First-principles data

Within r2SCAN+rVV10, tetragonal ordered CuIn0.5Ga0.5Te2 [I-4] is found to have an E above hull of 4 meV/atom, a cohesive energy (E_coh) of 3.32 eV atom⁻¹, a D_calc of 6.02 g/cm3 and an E_form (SOC) of -0.315 eV atom⁻¹.
Within mBEEF, hexagonal Mn2Ge [P63/mmc] (ε = -3% along [0001], all other strain components zero) is found to have a density of states N(E) averaged over approximately EF ± 0.2 eV of 0.492 states/eV per atom, a spin polarisation in the vicinity of the Fermi level of -12.72 % and a maximum site-projected spin moment of 3.321 μB.
Within r2SCAN+D3(BJ), orthorhombic GeS [Imma] is found to have a calculated direct band gap of 0.525 eV. Experimentally, GeS (Pnma) has a smallest direct gap of 1.59 eV (single crystal, 295 K, photoreflectance).
Within WC, monoclinic SnMgP2O8 [C2/m] (remark: doubtful) is found to have an orientationally averaged effective hole mass (harmonic average) of 1.998 m_0.
Within r2SCAN+rVV10, C10H17N3O5 [P-1] is found to have a formation energy of -0.44 eV atom⁻¹.
Within r2SCAN, orthorhombic Ru4Nb3Sc [Pmmm] is found to have an unscreened Drude plasma energy of 4.46 eV, an unscreened plasma energy (minimum over polarisation directions) of 3.35 eV, a lowest-energy plasmon of 10.41 eV, a solar absorptance of an opaque sample of 41 %, a luminous transmittance of a 10 nm thick film of 13 % and a width of the photon-energy range with hyperbolic dispersion of 0.00 eV.
rhombohedral Sn2Pb2MgSe5 [R3m] was studied in PET-OMat-S (machine-learned potential), where its bulk modulus K equals 48 GPa.
monoclinic C8H16O5Sn [C2/c] was studied in r2SCAN+rVV10, where its band-gap shift per unit pressure equals -105 meV/GPa, its calculated bandgap volume deformation potential αV equals 1.89 eV, its calculated volume deformation potential of the minimum direct band gap equals 1.71 eV and its bulk modulus equals 18.0 GPa.
Within DD-RSH-CAM, a substitutional chlorine impurity at the oxygen site (ClO) in sillenite Bi12SiO20 (on the 8c site with fractional coordinates (0.2, 0.2, 0.2)) (remark: further charges may be stable) is found to have a (+/0) thermodynamic transition level above the valence band edge of 4.07 eV and a (+/0) thermodynamic transition level below the conduction band edge of 0.19 eV.
Within PBEsol, tetragonal AlAu3Sr2Ge4 [P-4m2] is found to have a mean atomic volume of 20.8 Å^3/atom.
trigonal N6H24Sb4S3O12F12 [P3] was studied in PBEsol, where its low-frequency dielectric constant equals 9.9. In the lab, it shows a static permittivity of 7.6 (single crystal, along a, independent of temperature).
A substitutional carbon impurity at the nitrogen site (CN) in orthorhombic MgSiN2 (Wyckoff 4a (0.11, 0.16, 0.42), at the chemical potential limit that most favors the defect) was studied in r2SCAN with HSE06 band edges, where its formation energy (EF = Eg/2) equals 1.19 eV.
Within r2SCAN, the (152) facet of orthorhombic ordered Hg0.4Cd0.6Se0.2S0.8 [Imm2] is found to have a specific surface energy of 0.36 J/m².
VSn2 on GaAs(110) was studied in r2SCAN, where its γ_int equals 0.86 J/m².
monoclinic Zr2HfCo2S8 [C2/m] (constrained to the Mn2HfZr2S8 lattice) was studied in PBEsol+SOC, where its net magnetization equals 0.20 μ_B/atom.
Within r2SCAN, Y2NbPt3Ge4 [P-4m2] is found to have a mean Bader atomic volume of yttrium of 15.8 Å³, a mean Bader atomic volume of niobium of 16.2 Å³, a mean Bader atomic volume of platinum of 24.1 Å³ and a mean Bader atomic volume of germanium of 17.0 Å³.
orthorhombic AgB3O5 [Pna21] was studied in r2SCAN, where its electron density-of-states effective mass equals 0.92 m_0, its conduction-band effective DOS at room temperature equals 2.2e+19 cm⁻³, its energy offset of the second conduction band from the first equals 0.28 eV, its effective hole mass equals 11 m_0, its mdh* equals 17 m_0 and its 300 K effective density of valence-band states NV equals 1.7e+21 cm⁻³.
tetragonal Al2GaP2Sb [I-4m2] was studied in PBEsol+D3, where its wavenumber of the lowest-lying optical phonon at the Brillouin zone centre (negative if imaginary) equals 69.82 cm^-1.
cubic AlCu7 [Fm-3m] was studied in r2SCAN, where its CIELAB lightness L* equals 85, its CIELAB a* equals 2, its CIE 1976 b* coordinate equals 11 and its CIE 1976 a,b chroma equals 11.
tetragonal HfSe [I41md] was studied in r2SCAN, where its spectral reflectance R(λ) at 450 nm equals 43 %, its spectral reflectance R(λ) at 550 nm equals 46 %, its spectral reflectance R(λ) at 633 nm equals 46 % and its spectral reflectance R(λ) at 650 nm equals 47 %.
A substitutional fluorine impurity at the sulfur site (FS) in 6H-ZnS (2b site (1/3, 2/3, 0.29)) was studied in HSE06, where its (+/−) thermodynamic transition level above the valence band edge equals 2.62 eV and its (+/−) thermodynamic transition level below the conduction band edge equals 0.77 eV.
Within PBEsol, Co substituting for Cu in AuCu3 [P63/mmc] (1 in 18) (remark: doubtful) is found to have a density of states N(E) averaged over approximately EF ± 0.4 eV of 0.441 states/eV per atom and a total spin magnetic moment of the cell of 1.139 μB.
Within r2SCAN+D3(BJ), monoclinic AgCsO2 [C2/c] is found to have a wavenumber of the lowest-lying optical phonon at the Brillouin zone centre (negative if imaginary) of 47.57 cm^-1, an ε∞ (isotropic average) of 3.718 and an isotropically averaged refractive index n(λ → ∞) of 1.928.
WRu3 [I4/mmm] was studied in HSE06, where its calculated Eg equals 0.00 eV.